Calculated properties

alpha-AlLiO₂, (11-20) biaxial strain, ε = +1.6% / PBEsol / unit-cell parameter c 14.43 Å / D_calc 3.302 g/cc / nearest-neighbor distance averaged over all atoms 1.971 Å / minimum first-shell coordination distance d_min of O 1.919 Å / maximum first-shell bond length around oxygen 2.144 Å / strain component in the direction normal to (11-20) -0.431 % [lab value: unstrained AlLiO2 (R-3m): a = 2.799, c = 14.18 Å; unstrained AlLiO2 (α, R-3m): density = 3.41 g/cm³]
alpha-alane (AlH₃) / PBEsol / unit-cell parameter c 11.74 Å / D_calc 1.581 g/cc / nearest-neighbor distance averaged over all atoms 1.722 Å / minimum first-shell coordination distance d_min of Al 1.722 Å / maximum first-shell bond length around aluminum 1.722 Å [lab value: a = 4.449, c = 11.804 Å (α), density = 1.477 g/cm³ (α)]
matlockite-type BaFI (space group P4/nmm) / PBE (remark: doubtful) / unit-cell parameter c 8.479 Å [lab value: c = 7.96 Å (PbFCl type)]
AlB2-type NbB₂, uniaxial [11-20] strain of +2% / PBEsol / unit-cell parameter c 3.264 Å / D_calc 6.891 g/cc / nearest-neighbor distance averaged over all atoms 1.995 Å / minimum first-shell coordination distance d_min of Nb 2.419 Å / maximum first-shell bond length around niobium 2.440 Å / avg. transverse strain εT -0.440 % [lab value: unstrained NbB2 (AlB2 type, P6/mmm): a = 3.086, c = 3.318 Å; unstrained NbB2 (P6/mmm): density = 6.9 g/cm³]